DFT results

SnS2O6F2 (P21/c); r²SCAN+rVV10; theoretical direct band gap with SOC: 4.89 eV
Mg2WO5 (Cmcm); DFT (r2SCAN); theoretical direct band gap with SOC: 3.16 eV
NaAgPb2Cl6 (R3); r²SCAN+rVV10; theoretical direct band gap with SOC: 2.83 eV
α-Hg3S2Cl2 (I213); r²SCAN+rVV10; theoretical direct band gap with SOC: 2.41 eV; vs observed: optical gap 3.2 eV
TlGeClF2 (P21/m); r²SCAN+rVV10; theoretical direct band gap with SOC: 3.67 eV
Rb3Sb2Br9 (P21/c); r²SCAN+rVV10; theoretical direct band gap with SOC: 2.17 eV; vs observed: Rb3Sb2Br9 (P-3m1): optical gap 2.48 eV
ThTa2O7 (C2/m); DFT (r2SCAN); theoretical direct band gap with SOC: 3.21 eV
KUTaS6 (P312); r²SCAN+rVV10; theoretical direct band gap with SOC: 0.95 eV
vacancy-ordered double perovskite cesium hexachlorostannate(IV); r²SCAN+rVV10; theoretical direct band gap with SOC: 3.04 eV; vs observed: optical gap 4.39 eV (powder, UV-vis absorption edge)